Sb2B3P4As (R3m)
functional: PET-MAD-S 1.6 (machine-learned potential)
lowest optical phonon at the zone centre (negative if imaginary): -33.65 cm⁻¹

PtN2S2 (C2/m), electrons
functional: HSE06+SOC
Seebeck coefficient at 900 K (doping 1e+18 per cm³): -818 μV/K
Seebeck coefficient at 900 K (doping 1e+19 per cm³): -620 μV/K
Seebeck coefficient at 900 K (doping 1e+20 per cm³): -422 μV/K
Seebeck coefficient at 900 K (doping 1e+21 per cm³): -223 μV/K

non-crystalline ZrO₂-TiO₂-La₂O₃ (33.3 mol% TiO₂ and 11.1 mol% La₂O₃, balance ZrO₂)
functional: r2SCAN+rVV10
remark: a learned potential made the glass; this method failed its lab check; its conductivities tend to be low
Allen-Feldman thermal conductivity at 300 K: 0.961 W/(m K)
thermal diffusivity at 300 K: 0.387 mm²/s

K₂ZrBr₂Cl₄ (#12)
functional: r2SCAN+rVV10
mean Bader basin volume (K): 22.2 Å³
mean Bader basin volume (Zr): 11.8 Å³
mean Bader basin volume (Br): 37.6 Å³
mean Bader basin volume (Cl): 32.4 Å³

Ca₅MgTe₆ (#12), V_Te, 4i site at (0.26, 0, 0.74)
functional: r2SCAN+rVV10 with HSE06 band edges
remark: further charges may be stable
emission width at 300 K (hole capture at charge +1): 0.43 eV

Mg2IrCu (P4/mmm)
functional: DFT-r2SCAN
field gradient Vzz (Mg): 0.43 ×10²¹ V/m²
field gradient's asymmetry (Mg): 0.00
quadrupole coupling size (Mg): 2.05 MHz
highest NQR line (Mg): 0.616 MHz
field gradient Vzz (Cu): -3.30 ×10²¹ V/m²
field gradient's asymmetry (Cu): 0.00

PbAs₂O₆ (#162)
functional: DFT-r2SCAN
density: 6.57 g/cm³
energy above competing phases: -67 meV/atom
cohesive energy: 4.24 eV/atom
measured: density 6.42 g/cm³ (288 K)

MgNb₂O₆ (#136)
functional: DFT-r2SCAN
energy above hull: 36 meV/atom
cohesive energy: 6.47 eV/atom
density: 4.95 g/cm³
measured: MgNb2O6 (columbite, Pbcn): density 5.04 g/cm³

Am₂AtBr₃ (#186)
functional: r2SCAN+rVV10
mean electron effective mass: 0.53 m_e

HfNiRu₂B (#123)
functional: DFT-r2SCAN
unscreened plasma energy of free electrons: 3.03 eV
least unscreened plasma energy over polarisations: 1.87 eV
lowest plasmon: 14.18 eV
sunlight absorbed by an opaque piece: 49 %
daylight through a 10 nm film: 18 %
width of hyperbolic range: 0.03 eV

Sr₂NiIrO₆ (#1)
functional: r2SCAN+U
largest spin moment within a sphere: 1.69 μB

Ca₃GaO (#221), (001)-plane biaxial strain: -1.6%
functional: DFT-HSE06
lowest optical phonon at the zone centre (negative if imaginary): 114.4 cm⁻¹

La2Rh3Sb2 (I213)
functional: DFT-r2SCAN
colour CIELAB (L*): 72
colour CIELAB (a*): 2
colour CIELAB (b*): 4
colour CIELAB (C*): 5

C₃H₃InO₆ (#173), Oᵢ, reservoirs: phases into which the host would decompose
functional: r2SCAN+rVV10 with HSE06 band edges
formation energy with Fermi level in mid gap: 3.35 eV

CaTiCu₂Ge (#119)
functional: optB88-vdW
formation energy: -0.26 eV/atom

VOF₃ (#14), electron transport
functional: r2SCAN+SOC
remark: The electrons are so heavy that they may hop rather than move in bands, which the calculation assumes
Seebeck coefficient at 900 K (doping 1e+18 per cm³): -849 μV/K
Seebeck coefficient at 900 K (doping 1e+19 per cm³): -651 μV/K
Seebeck coefficient at 900 K (doping 1e+20 per cm³): -452 μV/K
Seebeck coefficient at 900 K (doping 1e+21 per cm³): -251 μV/K

YbCuBi (P63mc), holes
functional: r2SCAN+SOC
remark: The undoped crystal's own electrons and holes change the coefficient by 10 μV/K or more up to 10²¹ per cm³ at 300 K, up to 10²¹ at 600 K and up to 10²¹ at 900 K, and the second set's often at heavier doping and lower temperature too. Those values, of which some even have their sign reversed, hang on the overlap, and on giving electrons and holes the same relaxation time. r2SCAN can close a real gap. HSE06 gives these bands no gap
Seebeck coefficient at 600 K (doping 1e+18 per cm³): -70 μV/K
Seebeck coefficient at 600 K (doping 1e+19 per cm³): -70 μV/K
Seebeck coefficient at 600 K (doping 1e+20 per cm³): -71 μV/K
Seebeck coefficient at 600 K (doping 1e+21 per cm³): -77 μV/K

ZrCu₂Sn (#194), (0001)-plane biaxial strain: -3.6%
functional: DFT-HSE06
calculated band gap: 0.00 eV

non-crystalline Ge₀.₃₃₃₃O₀.₆₆₆₇, F_O, average over sites
functional: DFT-HSE06
remark: this method missed its lab check; a learned potential made the glass
vertical level above valence band (charge 0 to +1): 1.62 eV
vertical level below conduction band (charge 0 to +1): 3.60 eV

TiTaSe₄ (#10)
functional: r2SCAN+D4
formation energy: -1.12 eV/atom

AgCo(SO₄)₂ (#2)
functional: r2SCAN+U
electrons per atom (filled shells, Ag 4d): 10
band centre from the valence band top (filled shells, Ag 4d): -0.77 eV
electrons per atom (filled shells, Co 3d): 6.8
band centre from the valence band top (filled shells, Co 3d): -5.28 eV
electrons per atom (filled shells, S 3p): 1.2
band centre from the valence band top (filled shells, S 3p): -6.66 eV

NpOAt (#129)
functional: r2SCAN+rVV10
electrons per atom (filled shells, At 6p): 5.2
band centre from the valence band top (filled shells, At 6p): -3.19 eV

SrAl(HAsO4)(AsO4)·2H2O (P21)
functional: r2SCAN+rVV10
volume: 12.2 Å³/atom

Li₂Nd₂Si₃ (#63)
functional: DFT-r2SCAN
mean Bader charge (Li): 0.83 e
mean Bader charge (Nd): 1.41 e
mean Bader charge (Si): -1.49 e

Y₂Cu₂Se (#166)
functional: DFT-HSE06
free path beyond which half of the heat is carried at 300 K by the Boltzmann equation in HSE06: 8.0 nm
share of the heat-carrying phonons' scattering that is by four-phonon collisions at 300 K by the Boltzmann equation in HSE06: 9.3 %

(101)-oriented BaAl₂O₄ surface (#19), outermost layer Ba₄O₄, subsurface O, from the bulk band edges
functional: DFT-HSE06
surface ionization energy: 5.83 eV

BaZn₂O₃ (#36), pH: 7
functional: a Pourbaix diagram (r2SCAN, with tabulated energies of ions and oxides)
driving force to decompose in water at pH 7 and 1.23 V: 0.43 eV per atom
share of its atoms other than O and H that dissolve or leave as gas at pH 7 and 1.23 V: 100 %
volume of the solids with oxygen that it turns into at pH 7 and 1.23 V, over its own: 0.0

K₁₀PbHf₃Mo₁₂O₄₈ (#148)
functional: DFT-r2SCAN
electrons per atom (filled shells, Hf 5d): 1.6
band centre from the valence band top (filled shells, Hf 5d): -4.10 eV
electrons per atom (filled shells, Mo 4d): 3.4
band centre from the valence band top (filled shells, Mo 4d): -4.26 eV
electrons per atom (filled shells, O 2p): 4.8
band centre from the valence band top (filled shells, O 2p): -2.63 eV

chalcopyrite CdGeP2 (I-42d), Fe substituting for Cd, 1 in 8
functional: DFT-PBEsol
remark: doubtful: the moment doesn't fit the electron count, so bands are partly filled on this k-mesh
net spin moment of the cell: 3.781 μB
largest spin moment on one atom: 2.733 μB

CuCr₂O₄H (#187)
functional: r2SCAN+U shifted to the HSE06 gap
refractive index at long wavelengths: 2.23
electronic permittivity: 4.95
refractive index at 589 nm: 2.32
birefringence at long wavelengths: 0.127
birefringence at 589 nm: 0.165
Abbe number: 17

Pt₉Al₂Sb (#123)
functional: DFT-r2SCAN
mean interband ε2 from 800 to 2500 nm: 26

C₁₄H₁₂N₄O₃ (#2)
functional: r2SCAN+rVV10
bulk modulus: 15 GPa